Computed values

compound; symmetry; system; theory; volume [Å^3/atom]; measured
phi-AgIn2; I4/mcm; -0.5% biaxial strain in the (001) plane; DFT (PBEsol); 22; unstrained AgIn2 (I4/mcm): volume = 22.17 Å³/atom (diffraction)
Li2CdSiS4; Pmn21; -; r2SCAN+rVV10; 20; -
CaRhBe4Ge2; P4/mmm; -; r2SCAN meta-GGA; 14; -
Ca2FeReO6; P21/c; -; r2SCAN meta-GGA; 11; -
CrOCl; Pmmn; -; r2SCAN meta-GGA; 16; -
Mg4NiO5; I4/m; -; r2SCAN+U; 9; -
UVB4; Cmmm; -; DFT (PBE); 10; -
Ba2BiTaO6; R-3; -; r2SCAN meta-GGA; 16; -
Li4SrP2; P63/mmc; -; r2SCAN meta-GGA; 18; -
Rb2Ga2Sb2O7; P-3m1; -; r2SCAN meta-GGA; 19; -
BaPbHgF6; Imm2; -; r2SCAN meta-GGA; 17; -
Pb3O2(CO3); Pnma; -; r2SCAN meta-GGA; 16; volume = 16.12 Å³/atom (diffraction)
AlAs; -; -; PBEsol+D3(BJ); 22; volume = 22.67 Å³/atom (diffraction)
double perovskite Na2LiAlH6; -; -; DFT (PBE); 10; -
Ni8O9; P-1; -; r2SCAN+U; 9; -
NaNbO3; R3c; -; DFT (PBEsol); 12; volume = 11.93 Å³/atom (84 K, diffraction)
MgSeO3·H2O; Pmn21; -; r2SCAN+rVV10; 12; -
B1 TaC; -; at 8 GPa; revTPSS; 11; TaC (Fm-3m) at ambient pressure: volume = 11.04 Å³/atom (diffraction)
TiCuAl; P3m1; -; PET-OMAD-S (machine-learned potential); 14; -
ordered Rb0.25Li0.75I; Pm-3m; -; DFT (PBEsol); 34; -
AgZn2AlTe4; I-4; -; HSEsol; 29; -
Nb; Im-3m; at 1.5 GPa; GFN1-xTB (tight binding); 19; Nb (Im-3m) at ambient pressure: volume = 18.07 Å³/atom (diffraction)
rocksalt ZrC; -; -; RPBE; 13; volume = 12.98 Å³/atom (298 K, diffraction)
ThAu2Sn; Fm-3m; -; DFT (PBE); 23; -